## CdZnSn2As4(121) surface in I-4
r2SCAN+rVV10 results
γ_surf: 0.8 J/m2

## InCrBr6 in C2
r2SCAN+U+rVV10 shifted to the HSE06 gap results
refractive index approximately perpendicular to (001) at a wavelength of 589 nm: 2.12
RI at 589 nm (vibration direction 24° from a): 2.19
index of refraction at 24° to the b-axis for a wavelength of 589 nm: 2.19

## AgPdO2 in Pmmm
DFT (r2SCAN) results
silver electric field gradient (V_zz): 12.0 ×10²¹ V/m²
asymmetry parameter of the electric field gradient at Ag: 0.47
oxygen electric field gradient (V_zz): 1.32 ×10²¹ V/m²
asymmetry parameter of the electric field gradient at O: 0.16
O NQCC (absolute value): 0.818 MHz
highest NQR transition frequency for O: 0.244 MHz

## CaMoSbO6 in C2/c
r2SCAN+U results
C44: 38.3 GPa
C55: 44.0 GPa
C66: 63.7 GPa
C15: -15.5 GPa
C25: 12.1 GPa
C35: 1.3 GPa

## Co2UN2 in Pmmn
DFT (r2SCAN) results
E_form: -0.8 eV per atom

## amorphous Ge48S37Se15
r2SCAN+rVV10 results
remark: a learned potential made the glass
electronic dielectric constant: 9.69
ε_s: 19.2

## K8CaSe6 in I-42m
r2SCAN+rVV10 results
average volume per atom: 30 A^3/atom

## SrAlSiH(10-10) surface in P3m1, top layer AlH, then Si, from the bulk band edges
hybrid DFT (HSE06) results
conduction band minimum below the vacuum level: 4.6 eV

## PrPt4In in F-43m
DFT (r2SCAN) results
modulus of rigidity (G): 51.1 GPa
E-modulus: 139 GPa
Poisson ratio (ν): 0.36
density ρ: 15.2 g/cm3
bulk modulus of elasticity: 168 GPa
A^U: 0.22

## CaTa2O6 in C2/m
DFT (r2SCAN) results
calcium electric field gradient (V_zz): 3.06 ×10²¹ V/m²
asymmetry parameter of the electric field gradient at Ca: 0.10
Ca NQCC (absolute value): 3.02 MHz
highest NQR transition frequency for Ca: 0.646 MHz
tantalum electric field gradient (V_zz): -15.3 ×10²¹ V/m²
asymmetry parameter of the electric field gradient at Ta: 0.20

## K2UBrCl6 in P1
r2SCAN+U results
electron band mass: 12.00 m0

## SrLaCuSe3(010) surface in P2_1/m, 4.1 Å thick
SG4 results
calculated VBM–CBM gap: 1.9 eV

## Nb6RhPd in I4/mmm
DFT (r2SCAN) results
unscreened Drude plasma energy: 4.51 eV
lowest of the three principal unscreened plasma energies: 4.12 eV
position of the lowest plasmon resonance: 11.40 eV
plasmonic quality factor −ε_1/ε_2 at 633 nm: 0.27
solar-weighted absorptance of an optically thick sample: 32 %
luminous transmittance of a 10 nm thick film: 13 %

## yttrium molybdate in P-42_1m, O self-interstitial (O_i)
r2SCAN with HSE06 band edges results
double acceptor level (2-/-) above E_v: 3.22 eV
double acceptor level (2-/-) below E_c: 1.81 eV

## Sr2Au3AlGe4 in P-4m2, +1.6% uniaxial strain along [001]
LAK results
calculated VBM–CBM gap: 0.0 eV

## CdZnTe2 in I-42d
r2SCAN + SOC results
thermoelectric power of the undoped crystal parallel to the a axis at 900 K: -441 μV K⁻¹
intrinsic c-axis thermopower at 900 K: -435 μV K⁻¹

## CsTmZnTe3 in Cmcm, Ba on Cs's site, in the growth that favours it most
r2SCAN+rVV10 with HSE06 band edges results
energy of defect formation with the Fermi level at the gap centre: 0.66 eV

## C6H6AgBF4N4 in Pc
r2SCAN+rVV10 results
silver electric field gradient (V_zz): -24.1 ×10²¹ V/m²
asymmetry parameter of the electric field gradient at Ag: 0.12
boron electric field gradient (V_zz): -0.194 ×10²¹ V/m²
asymmetry parameter of the electric field gradient at B: 0.67
B NQCC (absolute value): 0.190 MHz
highest NQR transition frequency for B: 0.102 MHz

## KLaGeS4 in P21
hybrid DFT (HSE06) results
calculated VBM–CBM gap: 3.3 eV
experiment: band gap 3.34 eV

## P-4m2 AlGaAs2(100) [zincblende (110)] on I-42d CuInSe2(110)
r2SCAN+rVV10 results
interface separation energy: 1.52 J/m2
shortest interfacial contact distance: 2.35 angstrom
interface dipole (ID): 0.00 eV

## La2Pt4ZnAl3 in P-4m2
DFT (r2SCAN) results
DOS(E_F) (with SOC): 0.70 per eV per atom
binding energy per atom relative to free atoms (SOC included): 5.15 eV per atom

## NiVO4 in C2/m
r2SCAN+U results
remark: without LO-TO splitting
ω_max(Γ): 974 cm^-1

## Ti2NiRh5 in Pbam
DFT (r2SCAN) results
remark: metallic, and in good metals electrons carry most of the heat
bulk/shear modulus ratio: 1.90
speed of sound (longitudinal): 6.39 km s⁻¹
transverse elastic wave velocity v_t: 3.55 km s⁻¹
Debye velocity: 3.96 km s⁻¹
Θ_D: 494 K
minimum phonon thermal conductivity: 1.3 W m⁻¹ K⁻¹

## SrTeS3 in Pna2_1
r2SCAN+rVV10 and r2SCAN results
Froehlich coupling parameter of the electron polaron: 1.35
electron-polaron binding energy E_b: 38 meV
electron polaron mass: 0.63 m0
Fröhlich α (holes): 1.19
binding energy of the hole polaron: 34 meV
polaron-renormalised hole mass: 0.55 m0